Crystal, Symmetry, Theory, Remark, Calculated VBM–CBM gap [eV], experiment
KLi2AcBi2, "P-3m1, No. 164", HSE06, -, 1.1, -
KLi2F3, "Immm, No. 71", HSE06, -, 9.4, -
Nb4Ni, "Fmmm, No. 69", r²SCAN, -, 0.0, -
Pd2HfIn, Fm-3m, r²SCAN, -, 0.0, "band gap 0 eV (Heusler, a metal, no gap)"
Cd2HgSeTe2, Imm2, HSE06, -, 0.9, -
Ca4PbTi3O12, "P-1, No. 2", an optimally tuned hybrid with spin-orbit coupling, -, 3.8, -
BiGaO3, "R-3c, No. 167", DD-RSH-CAM, -, 3.9, -
brownmillerite Ba2In2O5, -, DD-r²SCANH with spin-orbit coupling, -, 3.1, "optical gap 2.94 eV (at an unstated temperature, by diffuse reflectance spectroscopy, on a polycrystal)"
Sc3FeO6, "R-3, No. 148", HSE06, not the ground state, 3.5, -
Pb3Sb2S4Te2, R-3m, HISS+SOC, -, 0.3, -
Sr2MnCu3As4, "P-4m2, No. 115", r²SCAN, -, 0.0, -
Fe4RhPd3, "P4/mmm, No. 123", HISS, -, 0.0, -